Simulation summary

Hg2Be4S3Se3 (P3m1) by HISS+SOC => calculated bandgap energy 2.52 eV
Sr2InAu3Sn4 (P-4m2) by HSE06 => calculated bandgap energy 0.00 eV
Sr2BiI (R-3m), P2/m order with 50% unlike pairs by HSE06 => calculated bandgap energy 1.56 eV
Mn5Ga2Ge (I-4m2), (001) biaxial strain, ε_∥ = +2%, ε_⊥ = 0 by HSE06 (remark: not the ground state) => calculated bandgap energy 0.00 eV
TiMoN2 (Amm2), on the lattice of WMoN2 by HSE06 => calculated bandgap energy 0.00 eV
SbBiTeSe2 (Cm) by HSE06+D3(BJ) => calculated bandgap energy 0.92 eV [observed: SbBiTeSe2 (tetradymite solid solution, R-3m): band gap 0.3 eV (77 K, scanning tunneling spectroscopy)]
Zr3Ti3Ge2As (P-62m), (0001) biaxial strain, ε_∥ = +2%, ε_⊥ = 0 by r2SCAN+D3(BJ) => calculated bandgap energy 0.00 eV
K6OSe2 (P-3m1) by HSE06 => calculated bandgap energy 2.71 eV
CdCl2-type CoCl2 by r2SCANh => calculated bandgap energy 3.41 eV [observed: optical gap 3.35 eV (single crystal, charge-transfer absorption edge)]
Se2S (P1), -3.6% biaxial strain in the (001) plane, other dimensions held by N12-SX => calculated bandgap energy 2.31 eV
K2NbVS4 (P-6m2) by HSE06 => calculated bandgap energy 0.39 eV
Y2O2Te (I4/mmm) by HSE06 => calculated bandgap energy 1.64 eV